First-principles data

crystal	space group	measured	method	remark	result
cotunnite-type PbBr2	Pnma	heat capacity = 77.1 J/(mol K) (273 K), standard entropy = 161.5 J/(mol K) (298.15 K, evaluated compilation)	r2SCAN meta-GGA	-	lowest zone-centre optic mode frequency (negative when imaginary) 16.94 cm-1; average linear CTE at 300 K 30.92 ppm/K; mean Gruneisen parameter ⟨γ⟩ (300 K) 1.341; CP(T = 300 K) 76.56 J/(mol K); entropy at 298.15 K 159.27 J/(mol K)
MoMn2B4	Immm, orthorhombic	-	r2SCAN meta-GGA	-	E above hull 12 meV per atom; cohesive energy per atom 5.71 eV per atom; total DOS at the Fermi energy 0.32 per eV per atom; bare electronic specific heat coefficient γ 5.25 mJ/(mol K²); density 6.92 g/cc
HfTaVO6	P42nm, tetragonal	-	r²SCAN+U	-	S_vib at 50 K 10.8 J/(mol K); S_vib at 100 K 41.4 J/(mol K); S_vib at 200 K 110.7 J/(mol K); S_vib at 298 K 171.9 J/(mol K); S_vib at 600 K 306.0 J/(mol K); S_vib at 1000 K 414.9 J/(mol K)
Zr3TiAs2P2	P3m1	-	r2SCAN meta-GGA	-	E above hull 11 meV per atom; cohesive energy per atom 5.71 eV per atom; total DOS at the Fermi energy 0.31 per eV per atom; bare electronic specific heat coefficient γ 5.76 mJ/(mol K²); density 5.93 g/cc
copper disulphide (CuS2)	Pnnm, orthorhombic	-	r2SCAN meta-GGA	-	heat capacity Cv at 50 K 18.3 J/(mol K); heat capacity Cv at 100 K 42.0 J/(mol K); heat capacity Cv at 200 K 61.2 J/(mol K); heat capacity Cv at 298 K 67.5 J/(mol K); heat capacity Cv at 600 K 72.9 J/(mol K); heat capacity Cv at 1000 K 74.1 J/(mol K)
Sc6As3TeSe2	C2/m, monoclinic	-	r2SCAN meta-GGA	-	E above hull 30 meV per atom; cohesive energy per atom 5.01 eV per atom; total DOS at the Fermi energy 0.43 per eV per atom; bare electronic specific heat coefficient γ 12.2 mJ/(mol K²); density 5.06 g/cc; heat of formation with spin-orbit effects included -1.662 eV per atom
GeSiO4	Cmmm	-	r2SCAN meta-GGA	-	lowest zone-centre optic mode frequency (negative when imaginary) 196.0 cm-1; average linear CTE at 300 K 4.280 ppm/K; mean Gruneisen parameter ⟨γ⟩ (300 K) 1.196; CP(T = 300 K) 92.34 J/(mol K); entropy at 298.15 K 63.72 J/(mol K)
La2Pd4Al3Sn	P-4m2, tetragonal	-	r2SCAN meta-GGA	-	E above hull 44 meV per atom; cohesive energy per atom 4.71 eV per atom; total DOS at the Fermi energy 0.60 per eV per atom; bare electronic specific heat coefficient γ 14.3 mJ/(mol K²); density 7.34 g/cc; heat of formation with spin-orbit effects included -0.882 eV per atom
PuMnAl2	Cmcm, orthorhombic	-	r²SCAN, quasi-harmonic to first order, at constant pressure, with the electrons' part, if any	-	heat capacity at constant pressure at 300 K (r2SCAN) 96.0 J/(mol K)
Pd2Pt	P-3m1, trigonal	-	r2SCAN meta-GGA	-	E above hull 9 meV per atom; cohesive energy per atom 4.65 eV per atom; total DOS at the Fermi energy 1.50 per eV per atom; bare electronic specific heat coefficient γ 10.65 mJ/(mol K²); density 14.99 g/cc; heat of formation with spin-orbit effects included -0.027 eV per atom
Pt-doped AuAl (Pt on 6/12 Au sites)	-	-	r2SCAN meta-GGA	it fails the test of stability	volumetric change from elements to compound 2.01 %; heat of formation (ΔH_form) -0.7300 eV/atom; energy above the convex hull of competing phases 0.0661 eV/atom
BaMg2In3	Cmcm, orthorhombic	-	r2SCAN meta-GGA	-	E above hull 91 meV per atom; cohesive energy per atom 2.44 eV per atom; total DOS at the Fermi energy 0.56 per eV per atom; bare electronic specific heat coefficient γ 7.86 mJ/(mol K²); density 5.09 g/cc